Simulation summary

compound & space group & case & theory & remark & highest zone-center phonon [cm⁻¹] & experimental value \\
\hline
Rb5Fe3O6 & I-42d, tetragonal & - & r²SCAN+U & without LO-TO splitting & 743 & - \\
TiW2O8 & P-3m1, trigonal & - & MACE-MPA-0+D3(BJ) (machine-learned potential) & without LO-TO splitting & 1005 & - \\
phenacite-type zinc orthogermanate & - & -3% strain along [0001], no Poisson relaxation & PET-OMAD-S+D3(BJ) (machine-learned potential) & without LO-TO splitting & 802 & unstrained Zn2GeO4 (R-3): highest zone-centre phonon = 802 cm⁻¹ (micro-Raman) \\
wulfenite (lead molybdenum oxide) & - & - & GGA-PBEsol & without LO-TO splitting & 867 & highest zone-centre phonon = 866 cm⁻¹ (powder, Raman) \\
Ca2Ge3O8 & C2/m, monoclinic & - & rigid-ion Morse (force field) & without LO-TO splitting & 877 & - \\
MgZn5CdS7 & Cm, monoclinic & - & r²SCAN & without LO-TO splitting & 377 & - \\
Ta2AuAl & P4mm, tetragonal & - & GGA-PBEsol & without LO-TO splitting & 289 & - \\
Ni5In2Bi & I4/mmm & - & PET-OMat-S (machine-learned potential) & without LO-TO splitting & 228 & - \\
KGaBr3 & C2/m & on the lattice of RbGaBr3 & r²SCAN & without LO-TO splitting & 309 & - \\
Sn4SSeTe2 & R3m & +1.2% biaxial strain in the (11-20) plane & PET-OMat-S (machine-learned potential) & without LO-TO splitting & 191 & - \\
Be2Cd2Se3S & Cm & on the lattice of Be2Zn2Se3S & r²SCAN & without LO-TO splitting & 585 & - \\
Ca2SnBr6 & P-31m & - & r²SCAN+rVV10 & without LO-TO splitting & 212 & - \\
Cs2NaInBr4 & P2/m, monoclinic & - & r²SCAN & without LO-TO splitting & 118 & - \\
Nb2AsP & Pc, monoclinic & shear strain of +1.8% between the [100] and [010] directions & r²SCAN & without LO-TO splitting & 366 & - \\
In3GaO6 & R-3, rhombohedral & - & r²SCAN & without LO-TO splitting & 674 & - \\
RhPdO2 & R-3m, rhombohedral & - & r²SCAN & without LO-TO splitting & 676 & highest zone-centre phonon = 664 cm⁻¹ (delafossite, A1g, highest of Raman-active modes only, Raman scattering) \\